Compound & Space group & Case & Functional & Remark & Result & measured \\
\hline
cesium silver tantalum sulfide (Cs$_2$AgTaS$_4$) & Fddd & - & r2SCAN+rVV10 & - & negative of the reaction energy for O$_2$ uptake 5.17 eV per molecule; gravimetric O$_2$ uptake in the first step 4.6 % & - \\
zirconium orthogermanate & Cmmm & - & r2SCAN+D3(BJ) & - & direction-averaged hole mass m$_h$ (harmonic mean) 1.701 m_0; Hill shear modulus 116.4 GPa; Young's modulus E in the Hill approximation 299.4 GPa; Poisson's ratio (Hill) 0.287; longitudinal wave speed c$_L$ in a polycrystal 8.254 km s⁻¹ & - \\
strontium copper oxide (SrCuO$_2$) & Cmcm & - & r2SCAN, for the best-conducting or the mean polarisation & - & photon energy for an interband contribution of 1 to the imaginary permittivity (light polarized along the best-conducting direction or polarization-averaged) 3.32 eV; lowest plasmon energy (best-conducting or mean polarization) 2.81 eV & - \\
lanthanum iridium silicide (La$_2$IrSi$_3$) & P6/mmm & (10-11)-oriented surface & r2SCAN & - & surface energy γ 1.37 J/m^2 & - \\
GeSiO4 & I-4 & - & RPBE & - & computed direct band gap 5.101 eV & - \\
ordered Mg$_{0.75}$Zn$_{0.25}$O & Pm-3m & +2.4% strain along the [111] axis, no transverse cell relaxation & LDA+U & - & computed direct band gap 3.428 eV & - \\
β-hafnium chloronitride & - & (0001) biaxial strain, ε = +1.6% & PBE+D3(BJ) & - & ε$_s$ 11.2 & - \\
Ta3NbC4 & Cmmm & - & SevenNet-l3i5 (machine-learned potential) & - & minimum optical phonon frequency ω$_{min}$ at the Γ point (imaginary modes negative) 71.04 cm⁻¹ & - \\
ReO$_2$F & Cmmm & - & r2SCAN+rVV10 & - & plasma energy (minimum over polarisation directions) 0.27 eV; solar absorptance of a flat surface 63 %; quasi-static Q$_{LSPR}$ (−ε$_1$/ε$_2$) at 633 nm 0.00; R(633 nm) 37 %; visible light transmission (VLT) at 10 nm film thickness 94 %; ΔR between polarizations at 633 nm 83 points & - \\
osmium & P6$_3$/mmc & 3 GPa & PBEsol & - & average volume per atom 13.8 A^3/atom & Os (P63/mmc) at ambient pressure: volume = 13.99 Å³/atom (diffraction) \\
scandium osmium carbide (Sc$_3$OsC$_4$) & Immm & - & r2SCAN & - & net magnetization 0.00 Bohr magnetons per atom & - \\
potassium silver telluride (KAgTe$_2$) & I4/mmm & - & r2SCAN+rVV10 & - & formation enthalpy -0.58 eV per atom & - \\
thallium chromium sulfide (TlCrS$_2$) & R-3m & - & r2SCAN+rVV10 & the magnetic order is undecided & maximum on-site magnetic moment 2.82 Bohr magnetons; magnetization 0.43 T; energy by which FM order is favored over the best competing order 2 meV per magnetic atom & TlCrS2 (phase not stated): saturation moment per atom = 0.497 μB (powder, 3 K) \\
rubidium hexatitanate & C2/m & - & HSE06, of the electrons alone, at long wavelengths & - & n$_{max}$ − n$_{min}$ 0.188; refractive index (RI) 2.094 & - \\
silver magnesium scandium iodide (AgMgScI$_6$) & R3 & - & r2SCAN+rVV10 & - & formation enthalpy -1.09 eV per atom & - \\
ZrGeTe & P4/nmm & - & r2SCAN+rVV10 & - & average volume per atom 22.8 A^3/atom & volume = 21.42 Å³/atom (diffraction) \\
chromium molybdenum oxide (Cr$_3$MoO$_8$) & Immm & - & PBE+U & - & formation enthalpy -2.12 eV per atom & - \\
KSn3SbTe5 & R-3m & - & r2SCAN+rVV10 & - & average volume per atom 33.3 A^3/atom & - \\
ordered W$_{0.5}$Mo$_{0.5}$Te$_2$ & P-6m2 & - & HSE06 & - & computed band gap 1.24 eV & - \\
lithium scandium niobium carbide (Li$_3$Sc$_3$Nb$_2$C$_4$) & P-3m1 & - & r2SCAN & - & computed band gap 0.00 eV & - \\
alpha-lithium aluminium oxide & - & - & PBE0@PBE & - & computed direct band gap 9.146 eV & - \\
barium samarium iron oxide (BaSmFe$_2$O$_5$) & P4/mmm & - & r2SCAN linear response, mean field & - & mean-field T_N from linear-response exchange constants 863 K & - \\
M-type lutetium orthotantalate & - & - & PBEsol & - & average linear CTE at 300 K from full quasi-harmonic PBEsol calculations 7.6 ppm/°C; absolute ratio of negative- to positive-Grüneisen mode contributions to thermal expansion at 300 K (PBEsol) 0.0 % & - \\
dehydrated K-natrolite (K$_2$Al$_2$Si$_3$O$_{10}$) & - & - & r2SCAN & - & average volume per atom 14.7 A^3/atom & - \\